DFT results

| compound | space group | system | functional | result | experiment |
|---|---|---|---|---|---|
| CrVCl₄ | No. 15 | - | r2SCAN+U | V/N 23.2 A^3/atom | - |
| GaAlF₄ | No. 123 | - | r2SCAN+D4 | magnetic moment per atom 0.00 Bohr magnetons per atom | - |
| B2 PdCu | Pm-3m | at 20 GPa | GGA-PBE | V/N 12.4 A^3/atom | PdCu (Pm-3m) at ambient pressure: volume = 13.34 Å³/atom (diffraction) |
| YScPd | No. 189 | - | GGA-PBE | calculated bandgap 0.00 eV | - |
| double perovskite Ca₂CrOsO₆ | - | - | r2SCAN+rVV10 | largest local moment 2.21 Bohr magnetons; magnetic polarization J 0.00 T; energy of the lowest non-ferromagnetic order relative to the ferromagnetic state -185 meV per magnetic atom | - |
| fluorite-type PtGa₂ | - | - | GGA-PBEsol | frequency of the lowest Γ-point optical mode (negative values denote imaginary frequencies) 166.2 cm-1; electron-phonon coupling parameter 0.659; electron mean free path λ (300 K) 7.756 nm | - |
| lithium aluminum hexahydride | No. 34 | - | r²SCAN | mass density 1.05 g/cm^3; E_hull (compound itself excluded from the hull) 14 meV per atom; atomization energy per atom 2.56 eV atom⁻¹ | Li3AlH6 (R-3): density = 1.02 g/cm³ |
| TcSiP | Cmc21 | - | r²SCAN | V/N 14.3 A^3/atom | - |